Calculated properties

When ScAl3Ga2N6 (P3m1) is calculated with mBJ, the calculated Eg is 3.86 eV.
We ran DD-RSH-CAM with spin-orbit coupling on ordered KTl2LaSe0.25S2.75 (Pm, No. 6) and found that its calculated Eg is 2.50 eV.
We ran DD-RSH-CAM on CdSr2O3 (P-3m1, No. 164) (constrained to the Ca2CdO3 lattice) and found that its calculated Eg is 5.53 eV.
When a 2D sheet of NbS2H is calculated with rev-vdW-DF2, the calculated Eg is 2.42 eV.
When Zr4O5N2 (P1, No. 1) is calculated with HSE06, the calculated Eg is 3.40 eV.
We ran HSE06 on VLaSrO4 (Cc, No. 9) and found that its calculated Eg is 2.67 eV.
When InNi2Sm2 (Cmmm, No. 65) is calculated with SOGGA11, the calculated Eg is 0.00 eV.
When GeAsSe (Pnna) (+1.5% biaxial strain in the (001) plane) is calculated with CAM-B3LYP, the calculated Eg is 4.93 eV.
Measurements on In2Zn3S6 (P3m1) find an optical gap of 2.74 eV (extrapolated as for an indirect gap, at room temperature, by diffuse reflectance, on a powder). When In2Zn3S6 (P3m1, No. 156) (based on the r²SCAN-rVV10 crystal structure) is calculated with CAM-B3LYP, the calculated Eg is 3.06 eV.
When CoNa3H6 (Pnma, No. 62) is calculated with HSE06, the calculated Eg is 4.47 eV.
When BiAsSe3 (R3m, No. 160) is calculated with HSE06, the calculated Eg is 0.77 eV.
We ran HSE06 on cubic Laves phase Pd2Sr (Fd-3m, No. 227) and found that its calculated Eg is 0.00 eV.
We ran r2SCAN on Sc3NaCs2F12 (R-3m, No. 166) and found that its calculated Eg is 7.04 eV.
When CsBr3 (caesium tribromide) (R-3m, No. 166) is calculated with LDA, the calculated Eg is 2.06 eV.
When WCuLi4O6 (C2, No. 5) is calculated with r2SCAN+U, the calculated Eg is 1.80 eV.
When AlZnSr3 (Cmcm, No. 63) is calculated with r2SCAN+rVV10, the calculated Eg is 0.00 eV.
In experiments on unstrained CdO (Fm-3m), the optical gap is 2.5 eV. We ran HSE06 on CdO (cadmium monoxide) (R3m, No. 160) (under uniaxial strain of -2% in the [0001] direction) and found that its calculated Eg is 1.08 eV.
When Ce2Br5 (P2_1/m, No. 11) is calculated with HSE06, the calculated Eg is 0.92 eV.
We ran r2SCAN on Nd3Sb5O12 (I-43m) (remark: 4f levels left out) and found that its calculated Eg is 3.64 eV.
When Sn2TiMg5 (C222, No. 21) is calculated with HSE06, the calculated Eg is 0.00 eV.
We ran HSE06 on K2OHBr (P2_1/m, No. 11) and found that its calculated Eg is 5.17 eV.
When Zn2BaSi (R3m, No. 160) is calculated with PBEsol+SOC, the calculated Eg is 0.00 eV.
When Zr2InCuS6 (P2_1/m, No. 11) is calculated with HSE06, the calculated Eg is 1.53 eV.
When Ba2PuOsO6 (Fm-3m) is calculated with HSE06, the calculated Eg is 0.23 eV.
We ran HSE06 on AgK4Rb3Cl8 (C2/m, No. 12) and found that its calculated Eg is 4.80 eV.
We ran r2SCAN on InCu2F8 (C2/m, No. 12) and found that its calculated Eg is 0.00 eV.
We ran HSE06 on CaHfNi2Sb2 (P-4m2) and found that its calculated Eg is 0.51 eV.
We ran SCAN+rVV10 on Sn2NbSSe5 (P3m1, No. 156) and found that its calculated Eg is 0.00 eV.
When ReNCl4 (rhenium nitride tetrachloride) (I4, No. 79) is calculated with HSE06, the calculated Eg is 1.90 eV.
We ran PBEsol on 2H-BaNiO3 (P63/mmc) (+2% biaxial strain in the (11-20) plane) and found that its calculated Eg is 0.96 eV.
When Sr2Ir3O8 (C2/m) is calculated with HSE06, the calculated Eg is 1.43 eV.
When C6H4BO2Br (C2/c, No. 15) is calculated with r2SCAN+rVV10, the calculated Eg is 3.81 eV.